Values from experiment

- SmCuO2 (R-3m, hexagonal axes, 12 atoms per cell, diffraction): unit-cell volume (lab-measured) 198.1 Å³
- C4S3Cl4 (P-1, Z = 2, 180 K, diffraction): unit-cell volume (lab-measured) 465.9 Å³
- Co2ZrSn (Fm-3m, Z = 4): unit-cell volume (lab-measured) 244.6 Å³
- SrFe12O19 (magnetoplumbite (M-type), P63/mmc, Z = 2, 298 K): unit-cell volume (lab-measured) 690.8 Å³
- BaU2O7 (tetragonal, I41/amd, 40 atoms per cell): unit-cell volume (lab-measured) 607.2 Å³
- Ba2Cu3Br2O4 (I4/mmm, 22 atoms per cell, diffraction): unit-cell volume (lab-measured) 446.8 Å³
- MnSi (P213, 8 atoms per cell, diffraction): unit-cell volume (lab-measured) 94.58 Å³
- TaAlCo2 (Fm-3m, Z = 4): unit-cell volume (lab-measured) 208.5 Å³